Calculated properties

ordered MgAg2SiSe2.5S1.5 (No. 1) | r2SCAN | ΔEf -0.68 eV per atom
Pt2Ge3 (R-3c) | r2SCAN | unscreened free-carrier plasma energy ħω_p 3.33 eV | minimum principal-axis bare plasma energy ħω_p,min 3.03 eV | ħω of the lowest plasmon 17.55 eV | solar energy absorption of an opaque layer 41 % | T_vis of a 10 nm film 21 % | hyperbolic window width 0.00 eV
Cs2CrCl2F4 (I4/mmm) | r2SCAN+U+rVV10 | valence band effective density of states Nv at room temperature 3.4e+20 cm⁻³ | separation of the two highest valence bands in the VBM spin channel 0.00 eV | energy spacing ΔE between the α- and β-spin valence-band tops 0.21 eV
ScZrCoRu (No. 99) | r2SCAN | N(EF) 0.36 per eV per atom
WIr2Zn (P4/mmm) | r2SCAN | ⟨q_Bader⟩(W) 1.09 e | ⟨q_Bader⟩(Ir) -0.80 e | ⟨q_Bader⟩(Zn) 0.51 e
ThFe2GeC (Cmcm) | r2SCAN | cell volume per atom 15.4 A^3/atom
HfGe2O6 (No. 15), (100)-oriented surface, top layer O, then Ge, O and O, from the bulk band edges | HSE06 | surface electron affinity 3.46 eV
Ag9Zn2Sn (No. 123) | r2SCAN | σ_abs/V for a small spherical nanoparticle in water at λ = 400–700 nm 25 μm²/μm³ | σ_abs/V for a small spherical nanoparticle in water at λ = 700–1350 nm 1.6 μm²/μm³
FeCoPtNi (No. 47) | WC | net magnetization 1.38 μB/atom [lab value: Fe0.25Co0.25Ni0.25Pt0.25 (alloy, Fm-3m): saturation moment per atom = 1.456 μB (50 K, isothermal magnetization curve)]
Ni14PtCu (No. 38) | r2SCAN | nickel 3d occupation number per atom 8.8 | mean energy of the filled nickel 3d states measured from the Fermi level -2.26 eV | platinum 5d occupation number per atom 9.0 | mean energy of the filled platinum 5d states measured from the Fermi level -4.28 eV | copper 3d occupation number per atom 9.7 | mean energy of the filled copper 3d states measured from the Fermi level -3.05 eV
La2PdO4 (No. 130) | r2SCAN + SOC | valence-band spin-splitting energy 0.00 meV | valence-band spin-splitting strength αv 0.00 eV Å | conduction-electron spin splitting 0.00 meV | conduction-band spin-splitting constant α 0.00 eV Å
rhodochrosite (MnCO3), (01-12)-oriented surface, top layer half a layer of CO, then O | r2SCAN+U | m_loc of the uppermost Mn sites 4.21 μ_B
TaW7 (No. 166) | r2SCAN | NN W–W separation 2.73 Å | dNN(Ta–W) 2.76 Å
Mg(OH)2 on SiH | r2SCAN+rVV10 | areal binding energy 8.06 meV/Å² | interface dipole Δ -0.0326 eV
ordered Na0.5Li0.5NiO2 (No. 2) | BEEF-vdW | ΔEf -1.24 eV per atom
Sc2Rh5AuB2 (P4/mbm) | r2SCAN | interband ε2 at 3 eV 14 | interband ε2 at 5 eV 10